Simulation summary

1. Sn4Bi [R-3m, no. 166]: r2SCAN+rVV10 bare conduction-electron plasma energy E_p 9.61 eV, lowest of the three principal unscreened plasma energies 8.91 eV, energy of the lowest-lying plasmon 13.63 eV, plasmonic quality factor −ε_1/ε_2 at 633 nm 1.2, solar absorptance at zero transmittance 14 %, daylight transmittance of a 10 nm film 10 %
2. rhombohedral ZnTiO3(0001)/antifluorite Li2O(111) interface: r2SCAN+rVV10 with HSE06 band edges valence band step from the substrate to the film -0.63 eV, conduction band step from the substrate to the film -2.53 eV
3. Ti6Pt7Ga16 [Fm-3m]: r²SCAN PDOS(E_F) of titanium 3d orbitals per eV per atom of Ti 0.99, PDOS(E_F) of platinum 5d orbitals per eV per atom of Pt 0.16, PDOS(E_F) of gallium 4s orbitals per eV per atom of Ga 0.031, PDOS(E_F) of gallium 4p orbitals per eV per atom of Ga 0.14
4. LaCu2BiO2S2 [P4mm]: r²SCAN (remark: without LO-TO splitting) highest Γ-point phonon frequency 457 cm-1
5. PbNiO3 [R3c]: r2SCAN+U ab-plane hole mass 5.0 m_0, m_h* along c 3.2 m_0
6. YIrAl [Pnma, no. 62]: r²SCAN (remark: metallic, and in good metals electrons carry most of the heat) bulk/shear modulus ratio 3.18, longitudinal sound velocity 4.54 km/s, shear wave velocity 2.13 km/s, Debye sound velocity v_D 2.40 km/s, Θ_D 268 K, minimum lattice thermal conductivity κ_min 0.69 W/m·K
7. ScCo4Sb2(100) surface [P42/mnm, no. 136], film thickness 3.6 Å: PBEsol surface energy γ 1.60 J/m2
8. amorphous arsenic-selenium (17 at.% As and 83 at.% Se): r2SCAN+rVV10 (remark: a learned potential made the glass) vibrational specific heat (harmonic, T = 500 K) 0.313 kJ/(kg K), vibrational specific heat (harmonic, T = 600 K) 0.315 kJ/(kg K)
9. NiAuF6 [C2/c, no. 15]: r2SCAN+U number of 3d electrons per nickel atom in filled states 8.1, centre of gravity of the occupied Ni 3d states with respect to the top of the valence band -2.37 eV, number of 5d electrons per gold atom in filled states 8.3, centre of gravity of the occupied Au 5d states with respect to the top of the valence band -4.65 eV, number of 2p electrons per fluorine atom in filled states 5.6, centre of gravity of the occupied F 2p states with respect to the top of the valence band -3.54 eV
10. Ba2(NO3)(OH)3 [P-62m, no. 189]: r²SCAN high-frequency dielectric constant 2.75, ionic part of the relative permittivity 6.00, refr. index 1.66, birefringence magnitude 0.048, reflectivity below the band gap 0.061, electronic polarizability volume 14.0 Å³ per formula unit; vs measured: size of the birefringence = 0.08 (at 589.6 nm, retardation in a polarizing microscope)
11. ZnAl2TeSe3 [P1, no. 1], at 600 kelvin: r2SCAN+rVV10 lattice contribution to the thermal conductivity 3.9 W/m·K, phonon thermal conductivity of the isotopically pure crystal 4.0 W/m·K, lattice thermal conductivity of a polycrystal with 100 nm grains 2.5 W/m·K, lattice contribution to the thermal diffusivity 2.5 mm²/s, ρc_v 1.59 MJ/(m³ K), heat-capacity-weighted phonon–phonon linewidth in per cent of frequency 1.9
12. BaPdAl9 [P63/mmc, no. 194]: r²SCAN PDOS(E_F) of barium 5d orbitals per eV per atom of Ba 0.34, PDOS(E_F) of palladium 4d orbitals per eV per atom of Pd 0.11, PDOS(E_F) of aluminum 3p orbitals per eV per atom of Al 0.20
13. B2SeS2 [I41md, no. 109]: HSE06 theoretical E_g^dir 3.00 eV, theoretical SOC-corrected band gap 2.95 eV
14. Rb4Ce3S8 [R-3m, no. 166]: HSE06 theoretical E_g^dir 2.01 eV, theoretical SOC-corrected band gap 1.85 eV, theoretical lowest direct bandgap including spin-orbit interaction 1.91 eV
15. TaNb3V2C3 [P3m1, no. 156], neutral point defect Va_V (site 1 of 2), calculated in a cell of 36 atoms: r²SCAN average outward movement of the atoms coordinating the defect site 0.072 Å, largest displacement of a host atom 0.119 Å
16. C8H7O9Tb [P-1, no. 2]: r2SCAN+rVV10 heat of formation -1.10 eV/atom
17. CeSi [Pnma, no. 62]: RPBE spin moment per Ce atom 0.76 Bohr magnetons
18. Rh2Pd [P-3m1, no. 164]: r²SCAN DOS(E_F) 1.63 per eV per atom
19. Hf2ON2 [P1, no. 1]: r²SCAN effective mass of holes in a direction inclined at 3° to [101] 0.92 m_0, effective mass of holes in a direction inclined at 16° to [1−1−1] 1.8 m_0, hole effective mass m_h* at 19° from the b* axis 7.5 m_0
20. Pd4AuSb [C2/m, no. 12]: r²SCAN number of 4d electrons per palladium atom in filled states 9.4, barycentre of the filled part of the Pd 4d band referenced to the Fermi energy -2.66 eV, number of 5d electrons per gold atom in filled states 9.7, barycentre of the filled part of the Au 5d band referenced to the Fermi energy -4.47 eV, number of 5s electrons per antimony atom in filled states 1.6, barycentre of the filled part of the Sb 5s band referenced to the Fermi energy -10.19 eV
21. ZrSb [Fm-3m]: r²SCAN heat of formation -0.69 eV/atom
22. CoNi3Cu2 [P-3m1]: r²SCAN C11 337 GPa, C12 145 GPa, C13 111 GPa, C33 350 GPa, C44 67.7 GPa, C14 32.6 GPa
23. Fe11Si5 [Pm-3m, no. 221]: r²SCAN electronic density of states near the Fermi level (within about 0.4 eV) 0.722 states/eV per atom, spin polarization P close to the Fermi level -10.20 %, G_VRH 98.69 GPa, aggregate Young's modulus Y (VRH) 209.6 GPa, second-order elastic constant C11 149.0 GPa, second-order elastic constant C12 45.20 GPa
24. KPbSnBr6 [P-31c, no. 163]: r2SCAN+rVV10 μ_0M_s 0.036 T
25. Cr2Se3 [R-3m, no. 166]: r2SCAN+rVV10 average volume per atom 20.3 Å³/atom; vs measured: Cr2Se3 (R-3): volume = 19.49 Å³/atom (diffraction)
26. SrRhTeO6 [P-31c, no. 163]: r2SCAN and HSE06 highest polar longitudinal optical phonon frequency 695 cm-1
27. L12 TiIr3, point defect Pd_Ir, 1 out of 24: r2SCAN-L (remark: doubtful: it includes the strain energy of another functional's geometry) energy of substitution 0.36 eV
28. cubic LaSn3(100)/orthorhombic Ba2ZnAs2(010) junction: r2SCAN+rVV10 minimum atom–atom distance between film and substrate 3.29 Å, interface dipole potential 1.02 eV
29. Ba2Ca(BO3)2 [R-3m, no. 166]: r²SCAN main component V_zz of the EFG tensor at O -5.40 ×10²¹ V/m², electric field gradient asymmetry η at the oxygen nucleus 0.72, absolute value of eQV_zz/h at the oxygen nucleus 3.34 MHz, O NQR frequency ν_NQR (highest line) 0.927 MHz
30. Zr3Pd [Cmcm]: r²SCAN C44 31.7 GPa, C55 44.7 GPa, C66 26.0 GPa
31. Sc3Sb2Te [C2/m, no. 12]: r2SCAN-L electronic density of states near the Fermi level (within about 0.2 eV) 0.417 states/eV per atom
32. Ca2Ag3Au4 [Fmmm, no. 69]: r²SCAN average volume per atom 20.3 Å³/atom